Computed values

formula; space group; system; experiment; method; remark; result
SnSi4Ge5; R3m; neutral Li_i defect, 30-site supercell, all Δμ = 0 relative to the elemental phases; -; DFT (r2SCAN); -; formation energy 0.27 eV
KTl2SbCl6; R3; -; -; r2SCAN+rVV10; -; "electron density of states mass 1.4 m_e; effective density of conduction states at 300 K 4.2e+19 per cm³; distance to the next conduction band 0.74 eV; hole mass 5.3 m_e; hole density of states mass 4.5 m_e; effective density of valence states at 300 K 2.4e+20 per cm³"
K3Cr(CN)6; P21/c; -; K3Cr(CN)6 (P-1): volume 18.93 Å³/atom (diffraction); DFT (r2SCAN); -; volume 19.1 Å³ per atom
Mn4GaAlN2; P-6m2; at the lattice parameters of Ti4GaAlN2; -; DFT (PBEsol); -; "mean distance to the nearest neighbour 2.225 Å; mean distance from the Mn site to its 3 nearest neighbours 2.015 Å"
Zr2Ga3; Fdd2; -; volume 17.85 Å³/atom (diffraction); DFT (r2SCAN); -; volume 17.9 Å³ per atom
Ag2HgF6; P-1; -; -; r2SCAN+rVV10; -; calculated band gap 0.86 eV
Ti4Mn3Pt; Pmmm; -; -; DFT (r2SCAN); -; "permittivity at 633 nm (ε1) 3.6; permittivity at 633 nm (ε2) 25"
ScVO4; P21/c; -; -; r2SCAN shifted to the HSE06 gap; -; "calculated onset above band gap 0.17 eV; onset of direct absorption at 10 per μm 2.96 eV; direct absorption at 589 nm 0.00 per μm; efficiency of an ideal solar cell 0.5 μm thick by direct absorption 13.9 %"
MgLaNiAl; Cmc21; (110) facet, film thickness 11.9 Å; -; r2SCAN-L; doubtful: it includes the strain energy of another functional's geometry; surface energy 1.22 J/m²
SrPt2B; P6222; -; -; DFT (r2SCAN); -; "nearest neighbours (Pt–B) 2.14 Å; nearest neighbours (Sr–Pt) 3.05 Å"
Rb2RhI2Br4; Fmmm; -; -; hybrid DFT (HSE06); -; calculated band gap 0.00 eV
PtCu4Zn5; P4/mmm; -; -; DFT (r2SCAN); -; "width of hyperbolic range 0.00 eV; mean interband ε2 from 800 to 2500 nm 26"